Simulation summary

Crystal; Space group; Method; Result; expt.
yttrium manganate; P21/c; HSE06; max. abs. magnetic moment per Mn atom (within atomic spheres) 3.30 μB; YMnO3 (hexagonal ferroelectric, P63cm): ordered moment 3.09 μB (for Mn, 1.5 K, neutron powder diffraction)
CsRb2Cu2Cl6; C2/m; HSE06; max. abs. magnetic moment per Cu atom (within atomic spheres) 0.36 μB; -